DFT results

Task: estimate the DFT (r2SCAN) result for the La-Cu compound La7Cu3 (space group P63mc, #186).
Answer: E above hull 14 meV atom⁻¹, crystal binding energy relative to isolated atoms 4.01 eV atom⁻¹, N(E_F) 0.84 per eV per atom, bare linear specific-heat coefficient γ_b 19.7 mJ/(mol K²) and ρ 6.38 g/cm^3

Task: estimate the DFT (r2SCAN) result for the hafnium zirconium indium carbide HfZrInC (space group R3m, #160).
Answer: E above hull 21 meV atom⁻¹, crystal binding energy relative to isolated atoms 6.32 eV atom⁻¹, N(E_F) 0.23 per eV per atom, bare linear specific-heat coefficient γ_b 2.12 mJ/(mol K²), ρ 9.15 g/cm^3 and energy of formation including the spin-orbit interaction -0.808 eV atom⁻¹

Task: estimate the PBEsol+DMFT result for the Hf-Mo-Ga compound HfMoGa (space group P4/nmm, #129).
Answer: Sommerfeld coefficient 2.517 mJ/(mol K²)

Task: estimate the DFT (r2SCAN) result for the Hf-Ta-Zn compound Hf2TaZn (space group P4/mmm, #123).
Answer: E above hull 96 meV atom⁻¹, crystal binding energy relative to isolated atoms 5.60 eV atom⁻¹, N(E_F) 0.94 per eV per atom, bare linear specific-heat coefficient γ_b 8.84 mJ/(mol K²), ρ 13.06 g/cm^3 and energy of formation including the spin-orbit interaction -0.062 eV atom⁻¹

Q: What does DFT (r2SCAN) give for the Hf-Fe-Ru compound Hf3FeRu2 (space group P4/mmm, #123)?
A: The E above hull is 21 meV atom⁻¹, the crystal binding energy relative to isolated atoms is 6.68 eV atom⁻¹, the N(E_F) is 0.24 per eV per atom, the bare linear specific-heat coefficient γ_b is 3.36 mJ/(mol K²), the ρ is 13.37 g/cm^3 and the energy of formation including the spin-orbit interaction is -0.629 eV atom⁻¹.

Task: estimate the DFT (r2SCAN) result for MgSO4 (space group Cmcm, #63).
Answer: lowest optical phonon frequency at Γ (imaginary shown as negative) 156.9 cm^-1, direction-averaged CLTE at 300 K 11.99 ppm/°C, thermodynamic Grüneisen parameter γ_th at 300 K 1.114, C_p at 300 K 95.40 J/(mol K) and entropy at 298.15 K 85.44 J/(mol K)
Experimentally, MgSO4 (Cmcm) has a linear thermal expansion coefficient of 12.5 10⁻⁶/K (300 K, neutron powder diffraction). Experimentally, MgSO4 (orthorhombic) has a standard entropy of 91.6 J/(mol K) (298 K). Experimentally, MgSO4 (phase not stated) has a heat capacity of 96.5 J/(mol K) (298 K).

Q: What does r²SCAN+rVV10 give for FrZnAmTe3 (space group Cmcm)?
A: The E above hull is 2 meV atom⁻¹, the N(E_F) is 0.41 per eV per atom, the bare linear specific-heat coefficient γ_b is 5.76 mJ/(mol K²), the ρ is 6.76 g/cm^3 and the energy of formation including the spin-orbit interaction is -1.146 eV atom⁻¹.

Q: What does DFT (r2SCAN) give for the calcium magnesium sulfide CaMg5S6 (space group C2/m, #12)?
A: The heat capacity at 50 K and constant volume is 38 J/(mol K), the heat capacity at 100 K and constant volume is 143 J/(mol K), the heat capacity at 200 K and constant volume is 241 J/(mol K), the heat capacity at 298 K and constant volume is 271 J/(mol K), the heat capacity at 600 K and constant volume is 292 J/(mol K) and the heat capacity at 1000 K and constant volume is 296 J/(mol K).

Q: What does r²SCAN, harmonic give for the neodymium aluminum nitride Nd8Al3N6 (space group P-3m1, #164)?
A: The first phonon band gap edge ratio from r2SCAN (upper/lower, 1 when there is no gap) is 1, the r2SCAN-calculated energy of zero-point motion is 41.6 meV atom⁻¹ and the S_vib(298 K, r2SCAN) is 479 J/(mol K).

Q: What does DFT (r2SCAN) give for the V-Ru compound V2Ru (space group Cmcm, #63)?
A: The E above hull is 11 meV atom⁻¹, the crystal binding energy relative to isolated atoms is 5.58 eV atom⁻¹, the N(E_F) is 0.57 per eV per atom, the bare linear specific-heat coefficient γ_b is 4.05 mJ/(mol K²) and the ρ is 8.51 g/cm^3.

Q: What does r²SCAN, harmonic, at constant volume give for Mg18Hg17SnS36 (space group C2)?
A: The C_v (r2SCAN, harmonic, T = 298 K) is 1634 J/(mol K).

Q: What does DFT (r2SCAN) give for Sc2AsSe (space group P63/mmc, #194)?
A: The E above hull is 0.0 meV atom⁻¹, the crystal binding energy relative to isolated atoms is 5.13 eV atom⁻¹, the N(E_F) is 0.53 per eV per atom, the bare linear specific-heat coefficient γ_b is 5.04 mJ/(mol K²) and the ρ is 4.91 g/cm^3.